First-principles data

PdPtSn2 (space group P-3m1) / PET-OMat-S (machine-learned potential) / formation energy from the elements -0.56 eV per atom
FeSbTe (space group P21/c) / r²SCAN / formation energy from the elements -0.01 eV per atom
monoclinic Na3Ag(PO4)2 (space group C2/m, no. 12) / r²SCAN / formation energy from the elements -1.97 eV per atom
orthorhombic KYZrS4 (space group Pmma, no. 51) / r2SCAN+rVV10 / formation energy from the elements -2.03 eV per atom
hexagonal HfRuSn (space group P-62m, no. 189) / r²SCAN / formation energy from the elements -0.56 eV per atom
rhombohedral YSc3Al4N8 (space group R-3m, no. 166) / PBE / formation energy from the elements -1.41 eV per atom
BaSrSnTiO6 (space group Pmmm) / PBE (remark: doubtful: it includes the strain energy of another functional's geometry) / formation energy from the elements -2.62 eV per atom
monoclinic Nb3AsP2 (space group Cm, no. 8), Cm site ordering, fraction of unlike pairs = 25% / PBE / formation energy from the elements -0.91 eV per atom
ZrOS (space group R-3m) / r2SCAN+rVV10 / formation energy from the elements -2.77 eV per atom
tetragonal VSb2 (space group I4/mcm, no. 140) / r²SCAN / formation energy from the elements -0.06 eV per atom
orthorhombic BeSiF6 (space group Imm2, no. 44) / r²SCAN / formation energy from the elements -3.33 eV per atom
tetragonal BaMnTe2 (space group P4/nmm, no. 129) / r2SCAN+rVV10 / formation energy from the elements -1.27 eV per atom
ZnNiGe2O6 (space group C2/c) / r2SCAN+U / formation energy from the elements -1.75 eV per atom
monoclinic Rb4BeP2 (space group C2/m, no. 12) / r2SCAN+rVV10 / formation energy from the elements -0.44 eV per atom
CsSeO2F (space group Cm) / r²SCAN / formation energy from the elements -1.68 eV per atom
IrGa3 (space group P63/mmc) / r²SCAN / formation energy from the elements -0.29 eV per atom; vs observed: IrGa3 (P42/mnm): formation enthalpy = -165 kJ/mol, or -0.427 eV/atom (298 K, direct synthesis calorimetry)